Cu2ZnSnSe2S2 (space group No. 42) was studied in HSE06, where its theoretical bandgap equals 0.8 eV.
Within HSE06, InVO2(SeO3)2 (space group No. 6) is found to have a theoretical bandgap of 3.2 eV.
MgV2O2F8 (space group No. 12) (under 1 GPa pressure) was studied in r2SCAN+rVV10, where its theoretical bandgap equals 3.6 eV.
Within LDA, Cd3Sn3S2Se4 (space group No. 164) is found to have a theoretical bandgap of 0.0 eV.
Within HSE06, β-ZnCl2 (space group No. 14) is found to have a theoretical bandgap of 5.6 eV.
Within HSE06, Zr2TiTe4 (space group No. 12) is found to have a theoretical bandgap of 0.0 eV.
NiPtCuAl3 (space group No. 25) was studied in LAK, where its theoretical bandgap equals 0.0 eV.
Within HSE06, Al7N2P5 (space group No. 119) (lattice parameters set to Ga7N2P5 values) is found to have a theoretical bandgap of 1.7 eV.
Within GW (G0W0@r2SCAN), Zr4Pt4SnGeSi2 (space group Pm) (+1.2% uniaxial strain along [001]) is found to have a theoretical bandgap of 1.5 eV.
Within r2SCAN+rVV10, perfluoropentacene (C22F14) is found to have a theoretical bandgap of 0.4 eV. Experimentally, C22F14 (P21/c) has a band gap of 2.5 eV (film, 10 nm).
Within revTPSS, La4Sb2Te (space group No. 122) is found to have a theoretical bandgap of 0.0 eV.
Within HSE06, InGa2Al3As4Sb2 (space group No. 8) (uniaxial strain ∥ [100]: -1.5%) is found to have a theoretical bandgap of 0.9 eV.
LaAuAsH (space group No. 156) was studied in LDA, where its theoretical bandgap equals 0.5 eV.
Within HSE06, Na3Cd2RhO6 (space group No. 12) is found to have a theoretical bandgap of 1.0 eV.
Within rev-vdW-DF2, LiO2Br (space group No. 63) (lattice parameters set to LiO2Cl values) is found to have a theoretical bandgap of 1.4 eV.
Within HSE06+D3(BJ), ZrSnS4 (space group No. 12) is found to have a theoretical bandgap of 0.9 eV.
MoRu4Al3 (space group No. 123) was studied in r²SCAN, where its theoretical bandgap equals 0.0 eV.
Within DD-r2SCANH with spin-orbit coupling, Cs3KRe2N6 (space group No. 12) is found to have a theoretical bandgap of 3.2 eV.
La4AlGa3O12 (space group No. 2) was studied in B1WC, where its theoretical bandgap equals 5.6 eV.
Os(NH3)4(NO)Cl3 (space group No. 107) was studied in HSE06, where its theoretical bandgap equals 3.9 eV.
Within rSCAN, MgZn3S2Se2 (space group No. 6) is found to have a theoretical bandgap of 2.3 eV.
NaSr4GaAs2Te3 (space group No. 66) was studied in HSE06, where its theoretical bandgap equals 1.8 eV.
Within r²SCAN, MgTiNi4 (space group F-43m) is found to have a theoretical bandgap of 0.0 eV.
Na2MgZnBi2 (space group No. 72) was studied in HSE06, where its theoretical bandgap equals 0.5 eV.